First-principles data

formula & space group & case & method & remark & result & lab value \\
\hline
fluorite-type CoSi₂ & - & under biaxial strain of +1.6% in the (110) plane, other dimensions fixed & GFN1-xTB (tight binding) & - & lowest optical phonon frequency at Γ (imaginary shown as negative) 271.1 cm^-1 & - \\
RuAl & R3̄m, #166 & biaxially strained by +1% in the (111) plane & DFT (PBE) & - & DOS near EF (about ±0.4 eV) 0.746 states/eV per atom & - \\
Li₂Zn₃Mo₄N₈ & R3̄m, #166 & temperature: 300 & r2SCAN meta-GGA & - & lattice contribution to the c-axis thermal conductivity at 300 K from Boltzmann transport theory at the r2SCAN level 1.61 W/(m·K) & - \\
ZnHgS2 & P-4m2 & - & DFT (PBEsol) & - & density 6.186 g/cc; mean nearest-neighbour (NN) spacing 2.387 angstrom; average distance between Zn and its 4 nearest neighbours 2.338 angstrom; average distance between Hg and its 4 nearest neighbours 2.534 angstrom & - \\
TaFeSi & P6̄2m, #189 & double counting: fixed, kelvin: 600 & PBEsol+DMFT at 600 K with a fixed double counting & - & spectral weight on magnetic ions normalised to the total at the poorer edge of the DMFT energy gap, assigned 0 if there is no gap or a broad band sets it 0.0 % & - \\
K₂ReH₉ & P6̄2m, #189 & - & HSE06 hybrid DFT & - & computed Eg (direct) 6.52 eV & - \\
PbHgP₂Se₆ & P1̄, #2 & - & r2SCAN meta-GGA & - & V/N 27.7 Å³ per atom & - \\
LaPaO4 & R-3m & - & r2SCAN meta-GGA & - & computed dE_g/d ln V -3.04 eV; band gap pressure coefficient 16.2 meV per GPa; computed direct-gap volume deformation potential aV -2.85 eV & - \\
PbBi₂S₄ & R3̄m, #166 & - & r2SCAN+rVV10 & - & V/N 26.1 Å³ per atom & PbBi2S4 (Pnma): volume 25.19 Å³/atom (diffraction) \\
CrV₂O₇ & C2, #5 & - & r2SCAN+U & - & V/N 12.7 Å³ per atom & - \\
Ti₄SnB₂Te & P6̄m2, #187 & without spin polarization & r2SCAN meta-GGA & - & V/N 16.0 Å³ per atom & - \\
LaRhGa₃ & I4mm, #107 & - & PET-OMat-S (machine-learned potential) & - & lowest optical phonon frequency at Γ (imaginary shown as negative) 53.55 cm^-1 & - \\
CoAl5 & P2/m & - & MACE-MPA-0 (machine-learned potential) & - & lowest optical phonon frequency at Γ (imaginary shown as negative) 77.60 cm^-1 & - \\
GaSbO4 & Cmmm & - & r2SCAN meta-GGA & - & high-frequency dielectric constant ε∞ (r2SCAN) 4.04 & - \\
ZnSe & Fm3̄m, #225 & - & r2SCAN meta-GGA & - & ΔEf -0.53 eV atom⁻¹ & ZnSe (α, F-43m): formation enthalpy -157.8 kJ/mol (298.15 K, second-law evaluation, uncertainty 13, torsion-effusion vapour pressure) \\
HfNI & Pmmn & orbitals: Hf I N & r2SCAN+D4 & - & E_exf 10.9 meV/Å²; Hf s contribution to the monolayer valence band maximum 0.0 %; Hf-d weight at the VBM (freestanding layer) 0.0 %; I s contribution to the monolayer valence band maximum 0.0 %; I p-projected share of the highest occupied states of the isolated monolayer 78 %; N s contribution to the monolayer valence band maximum 0.0 % & - \\
K₂S & Fm3̄m, #225 & - & HSE06@PBE & - & computed minimum vertical band gap 3.563 eV & - \\
TbBiTe₃ & C2/m, #12 & - & r2SCAN+rVV10 & 4f moments left out & magnetic moment 0.00 μB per atom & - \\
body-centered cubic Ba & - & - & DFT (PBEsol) & - & average linear thermal expansion coefficient at 300 K 18.50 ppm/°C & linear thermal expansion coefficient 20.6 10⁻⁶/K (298 K, CRC Handbook value) \\
KZn₂ReN₄ & I4̄2m, #121 & - & r2SCAN meta-GGA & - & ΔEf -0.20 eV atom⁻¹ & - \\
Cs₂Cu₂HfTe₄ & C222, #21 & - & r2SCAN+rVV10 & - & density 6.07 g/cc; E_hull (compound itself excluded from the hull) -15 meV per atom; cohesion energy 3.83 eV atom⁻¹ & - \\
orthorhombic tridymite (SiO₂) & C222₁, #20 & - & DFT (PBE) & - & static dielectric constant κ 4.0 & SiO2 (amorphous): static permittivity 3.9 (298 K) \\
BaSrVO4 & Cc & - & r2SCAN+U & - & ΔEf -2.95 eV atom⁻¹ & - \\
1T-Ta₂CS₂ & - & - & DFT (PBEsol) & - & bulk resistivity at room temperature 45.1 micro-ohm cm & - \\
Zn-doped AlSb (10^19.5 cm⁻³) grown at 550 °C with an anion share of 0.8 & - & - & VASP (PBEsol) & - & log₁₀(p/cm⁻³) 19.50; acceptor level measured from the valence-band edge 0.0303 eV; dopant chemical potential relative to saturation -0.304 eV & - \\
YMnGe & P4/nmm & - & r2SCAN meta-GGA & - & maximum magnetic moment on an individual atom 3.78 μB; saturation magnetisation μ_0M_s 0.00 T; Fermi-level spin polarization magnitude 0.0 %; energy by which FM order is favored over the best competing order -114.7 meV per magnetic atom & - \\
ThMn₂B₂ & I4/mmm, #139 & - & r2SCAN meta-GGA & - & V/N 13.6 Å³ per atom & - \\
Na₈PdBi₇Sb₂ & Pm, #6 & - & r2SCAN meta-GGA & - & magnetic moment 0.00 μB per atom & - \\
Tl₃ICl₂ & P4/mmm, #123 & - & r2SCAN+rVV10 & - & ΔEf -1.03 eV atom⁻¹ & - \\
Mo₂In₇C & P3̄m1, #164 & - & r2SCAN meta-GGA & - & V/N 21.1 Å³ per atom & - \\
LiNiFeCl₆ & Pnn2, #34 & - & r2SCAN+U & - & max. AM spin splitting 0.18 eV; mean altermagnetic band splitting 0.029 eV; stabilization energy of the best altermagnetic state over the best non-altermagnetic state 1.3 meV per magnetic atom & - \\
ThCr2Si2-type BaCu₂S₂ & - & - & DD-r2SCANH with spin-orbit coupling & - & Eg^dir − Eg (DD-r2SCANH) 0.00 eV & - \\